Benchmark for YAB (YAl3(BO3)4) (R32)

### Volume
| source | value | notes |
|---|---|---|
| MS2 | 8.96 Å³/atom | calculated |
| LDA | 8.74 Å³/atom | calculated |
| revPBE | 9.42 Å³/atom | calculated |
| r2SCAN+D3 | 8.93 Å³/atom | calculated |
| r²SCAN | 8.99 Å³/atom | calculated |
| GGA-PBEsol | 9 Å³/atom | calculated |
| HSE | 8.97 Å³/atom | calculated |
| PBE0 | 8.97 Å³/atom | calculated |
| HSE06+D3 | 8.83 Å³/atom | calculated |
| PBE+D3 | 9.09 Å³/atom | calculated |
| r2SCANh | 8.93 Å³/atom | calculated |
| RPBE | 9.48 Å³/atom | calculated |
| GGA-PBE | 9.25 Å³/atom | calculated |
| r2SCAN+rVV10 | 8.93 Å³/atom | calculated |
| measured | 9.02 Å³/atom | diffraction |
| measured | 9.03 Å³/atom | diffraction |

### C11
| source | value | notes |
|---|---|---|
| HSE06+D3 | 432 GPa | calculated |
| revTPSS | 391 GPa | calculated |
| GGA-PBE | 381 GPa | calculated |
| GGA-PBEsol | 397 GPa | calculated |
| r2SCAN+D4 | 424 GPa | calculated |
| LDA | 419 GPa | calculated |
| r²SCAN | 418 GPa | calculated |
| SCAN | 426 GPa | calculated |
| PBE0 | 417 GPa | calculated |
| rev-vdW-DF2 | 388 GPa | calculated |
| r2SCAN+D3 | 424 GPa | calculated |
| MS2 | 413 GPa | calculated |
| HSE | 417 GPa | calculated |
| revPBE | 367 GPa | calculated |
| measured | 404.7 GPa | 295 K, ultrasonic pulse-echo |

### Lattice constant a
| source | value | notes |
|---|---|---|
| GGA-PBEsol | 9.3 Å | calculated |
| HSEsol | 9.231 Å | calculated |
| BEEF-vdW | 9.363 Å | calculated |
| vdW-DF3-opt2 | 9.324 Å | calculated |
| revPBE+D3 | 9.335 Å | calculated |
| HSE | 9.27 Å | calculated |
| LAK | 9.307 Å | calculated |
| revTPSS | 9.322 Å | calculated |
| PBE0 | 9.27 Å | calculated |
| GGA-PBE | 9.359 Å | calculated |
| r2SCAN+rVV10 | 9.276 Å | calculated |
| B3LYP | 9.313 Å | calculated |
| r²SCAN | 9.286 Å | calculated |
| LDA | 9.227 Å | calculated |
| measured | 9.295 Å | huntite type, single crystal, X-ray diffraction |
| measured | 9.286 Å | huntite-type trigonal, single crystal, 296 K, hexagonal setting, single-crystal X-ray diffraction |
| measured | 9.293 Å | diffraction |
| measured | 9.288 Å | huntite |

### C44
| source | value | notes |
|---|---|---|
| GGA-PBE | 66.5 GPa | calculated |
| r²SCAN | 75.4 GPa | calculated |
| revTPSS | 70.1 GPa | calculated |
| vdW-DF3-opt2 | 69.6 GPa | calculated |
| BEEF-vdW | 69 GPa | calculated |
| HSE | 74.5 GPa | calculated |
| PBE+D3 | 69.3 GPa | calculated |
| B3LYP | 72.7 GPa | calculated |
| PBE0 | 74.5 GPa | calculated |
| MS2 | 73.5 GPa | calculated |
| GGA-PBEsol | 69.3 GPa | calculated |
| r2SCAN+D4 | 76.8 GPa | calculated |
| revPBE | 63.7 GPa | calculated |
| LDA | 73.5 GPa | calculated |
| measured | 74.9 GPa | 295 K, ultrasonic pulse-echo |

### Thermal expansion at 300 K
| source | value | notes |
|---|---|---|
| r²SCAN | 4.3 10⁻⁶/K | calculated |
| measured | 12.5 10⁻⁶/K | single crystal, along c |
| measured | 3.88 10⁻⁶/K | single crystal, along a |

### Debye temperature
| source | value | notes |
|---|---|---|
| GGA-PBE | 750 K | calculated |
| r2SCAN+D3 | 784 K | calculated |
| r2SCAN+D4 | 785 K | calculated |
| GGA-PBEsol | 748 K | calculated |
| LDA | 755 K | calculated |
| r2SCAN0 | 809 K | calculated |
| r²SCAN | 786 K | calculated |
| HSEsol | 788 K | calculated |
| B3LYP | 791 K | calculated |
| vdW-DF-cx | 794 K | calculated |
| revPBE+D3 | 759 K | calculated |
| r2SCAN+rVV10 | 781 K | calculated |
| PBE0 | 790 K | calculated |
| HSE | 790 K | calculated |
| measured | 820 K | calorimetric, approximate, from specific heat at 1.5-25 K |

### Heat capacity at 300 K
| source | value | notes |
|---|---|---|
| r²SCAN | 294 J/(K mol YAl3(BO3)4) | calculated |
| r2SCAN, quasi-harmonic to first order, at constant pressure, with the electrons' part, if any | 294 J/(K mol YAl3(BO3)4) | calculated |
| measured | 274 J/(mol K) | heat capacity, single crystal, 298 K |

### C12
| source | value | notes |
|---|---|---|
| HSE | 212 GPa | calculated |
| GGA-PBE | 190 GPa | calculated |
| GGA-PBEsol | 205 GPa | calculated |
| rev-vdW-DF2 | 204 GPa | calculated |
| revPBE+D3 | 198 GPa | calculated |
| LAK | 209 GPa | calculated |
| PBE0 | 213 GPa | calculated |
| LDA | 222 GPa | calculated |
| rVV10 | 185 GPa | calculated |
| RPBE | 177 GPa | calculated |
| r2SCAN+D4 | 215 GPa | calculated |
| PBE+D3 | 200 GPa | calculated |
| r²SCAN | 212 GPa | calculated |
| vdW-DF3-opt2 | 206 GPa | calculated |
| measured | 211.4 GPa | 295 K, ultrasonic pulse-echo |

### Band gap
| source | value | notes |
|---|---|---|
| HSEsol | 7.36 eV | calculated |
| MS2 | 5.92 eV | calculated |
| GGA-PBEsol | 5.41 eV | calculated |
| r2SCAN0 | 8.62 eV | calculated |
| GGA-PBE | 5.42 eV | calculated |
| vdW-DF2 | 5.33 eV | calculated |
| BLYP | 5.40 eV | calculated |
| G0W0@r2SCAN | 8.91 eV | calculated |
| LDA | 5.32 eV | calculated |
| GW (G0W0@r2SCAN) | 8.91 eV | calculated |
| r²SCAN | 6.10 eV | calculated |
| vdW-DF-cx | 5.46 eV | calculated |
| HSE | 7.37 eV | calculated |
| PBE0 | 8.18 eV | calculated |
| measured | 7.29 eV | optical gap, vacuum-ultraviolet transmission cutoff |
| measured | 7.5 eV | optical gap, ultraviolet transmission cutoff |

### C13
| source | value | notes |
|---|---|---|
| rev-vdW-DF2 | 93.8 GPa | calculated |
| r2SCAN0 | 104 GPa | calculated |
| PBE0 | 97.4 GPa | calculated |
| vdW-DF2 | 82 GPa | calculated |
| GGA-PBEsol | 97.2 GPa | calculated |
| GGA-PBE | 87.3 GPa | calculated |
| HSE | 97.2 GPa | calculated |
| LDA | 107 GPa | calculated |
| r²SCAN | 98.5 GPa | calculated |
| revPBE+D3 | 93.5 GPa | calculated |
| RPBE | 77.9 GPa | calculated |
| HSEsol | 104 GPa | calculated |
| LAK | 97.5 GPa | calculated |
| vdW-DF-cx | 96 GPa | calculated |
| measured | 97.5 GPa | 295 K, ultrasonic pulse-echo |